DFT results

rock-salt UN was studied in optB86b-vdW, where its average volume per atom equals 14.2 Å³ per atom. In the lab, it shows a volume of 14.56 Å³/atom (diffraction). Within r2SCAN, Mg3B7O13Cl in F-43c is found to have a magnetic moment per atom of 0.00 μB/atom.